crystal & space group & case & method & V/N [A^3/atom] & experiment \\
\hline
hexagonal Zr$_2$At$_3$Br$_3$ & P-62m & - & r²SCAN+rVV10 & 37 & - \\
VNi2B4 & Immm & - & DFT-r2SCAN & 8 & - \\
orthorhombic C$_{12}$H$_{16}$Cu$_2$N$_8$ & Fdd2 & - & r²SCAN+rVV10 & 10 & volume = 10.24 Å³/atom (296 K, diffraction) \\
rhombohedral Na$_4$Ac$_3$PuS$_8$ & R-3m & - & r²SCAN+rVV10 & 26 & - \\
Gd2Co2B3C & P1 & at 3 GPa & DFT-r2SCAN & 13 & - \\
RaSr2(PO4)2 & R-3m & - & DFT-r2SCAN & 14 & - \\
cubic ZnTe & - & - & PET-OMat-S+D3(BJ) (machine-learned potential) & 28 & volume = 28.22 Å³/atom (diffraction) \\
cubic Li$_2$RhIn & F-43m & - & DFT-r2SCAN & 15 & - \\
rhombohedral ZrSeS & R3m & (4,4) superlattice & r²SCAN+rVV10 & 25 & - \\
trigonal Ta$_4$WC$_2$N$_3$ & P3m1 & - & mBEEF & 11 & - \\
rhombohedral InGaAs$_2$ & R3m & - & DFT-HSE06 & 26 & - \\
Nb$_x$Zr$_{1-x}$C (x = 0.233) & Fm-3m & random-alloy phase & DFT-r2SCAN & 13 & - \\